First-principles data

When Ba2CuScO4 (P4/mmm) (at 300 K) is calculated with r2SCAN, the median free path (heat carriers) is 12 nm, the median speed (heat carriers) is 2.9 km/s and the median lifetime (heat carriers) is 5.2 ps.
When Pb2HoAl3O8 (Pn-3m) is calculated with r2SCAN, the volume is 15.0 Å³/atom. As measured, Pb2HoAl3O8 (Pn-3m) has a volume of 14.91 Å³/atom (diffraction).
We ran r2SCAN on ZrNiP2 (Pnma) and found that its unscreened plasma energy of free electrons is 3.01 eV, its least unscreened plasma energy over polarisations is 2.77 eV, its lowest plasmon is 19.73 eV, its sunlight absorbed by an opaque piece is 48 %, its daylight through a 10 nm film is 28 % and its width of hyperbolic range is 0.00 eV.
We ran PET-OMat-S (machine-learned potential) on Sn3Pb3S2Se4 (C2) (+1% biaxial strain in the (010) plane) (remark: without LO-TO splitting) and found that its top optical phonon is 176 cm-1.
We ran r2SCAN on Sr11In7 (Fm-3m) (remark: metallic, and in good metals electrons carry most of the heat) and found that its bulk over shear modulus is 1.54, its longitudinal sound speed is 3.40 km/s, its transverse sound speed is 2.00 km/s, its mean sound speed is 2.22 km/s, its Debye temperature is 194 K and its minimum lattice thermal conductivity is 0.36 W/(m K).
When CaCu2O4 (Pmna) (at 300 K) is calculated with r2SCAN, the lattice thermal conductivity is 8.9 W/(m K), the isotopically pure lattice thermal conductivity is 9.1 W/(m K), the lattice thermal conductivity in 100 nm grains is 6.2 W/(m K), the lattice thermal diffusivity is 3.5 mm²/s, the isochoric heat capacity is 2.57 MJ/(m³ K) and the heat capacity weighted anharmonic linewidth percent of frequency is 1.4.
We ran r2SCAN+rVV10 on Ba2ZnSe3 (Pnma) and found that its energy above hull is 0.0 meV/atom, its cohesive energy is 4.26 eV/atom and its density is 5.42 g/cm³.
We ran r2SCAN on Nb4C3O2 (Cm) and found that its density is 6.80 g/cm³, its energy above competing phases is 210 meV/atom, its cohesive energy is 7.18 eV/atom and its states at Fermi level is 0.25 per eV per atom.
We ran r2SCAN on SrTaO2N (Cc) (at 600 K) and found that its frequency below which heat is carried in 100 nm grains (50%) is 138 cm-1 and its frequency below which heat is carried in 100 nm grains (90%) is 609 cm-1.
We ran r2SCAN on La7In3N2 (Cmmm) and found that its mean Bader charge (La) is 1.21 e, its mean Bader charge (In) is -1.59 e and its mean Bader charge (N) is -1.85 e.
We ran r2SCAN+rVV10 on AsSbTeSe glass (atomic ratio As:Sb:Te:Se = 28:8:40:24) (remark: a learned potential made the glass) and found that its electronic dielectric constant is 14.0 and its static dielectric constant is 26.1.
We ran r2SCAN+rVV10 on a neutral sulfur vacancy in monoclinic tantalum trisulfide (site 2e at 0.84 0.25 0.93, S-rich) and found that its unrelaxed formation energy is 1.55 eV and its change of net moment is 0.0 μB.
We ran r2SCAN on a dilute Mn impurity in C14 Laves phase TaFe2 (remark: it replaces Ta; with a chemical potential of -0.25 eV for the replaced atom) and found that its heat of solution from its element is -0.35 eV.
When Se (selenium) (C2/c) (+0.5% biaxial strain in the (001) plane) is calculated with rev-vdW-DF2, the volume is 28.7 Å³/atom. In the lab, unstrained Se (P21/c) shows a volume of 29.81 Å³/atom (299 K, diffraction).
When Pd3PtB2 (Pm) is calculated with r2SCAN, the shear modulus is 45.9 GPa, the Young's modulus is 128 GPa, the Poisson ratio is 0.39, the density is 11.6 g/cm³, the hydrostatic bulk modulus is 194 GPa and the universal anisotropy index is 2.2.
We ran r2SCAN+U on Cs2CoF6 (cesium hexafluorocobaltate(IV)) (Fm-3m) (remark: without LO-TO splitting) and found that its top optical phonon is 633 cm-1.